Computed values

r²SCAN gives the Nb-Rh compound NbRh (P2/m) a volume of 15.7 Å³/atom. Measurements on NbRh (P4/mmm) find a volume of 15.38 Å³/atom (diffraction).
r2SCAN, for the best-conducting or the mean polarisation predicts that CrB-type TaB has an energy of the lowest plasmon for the best-conducting or the mean polarisation of 23.39 eV.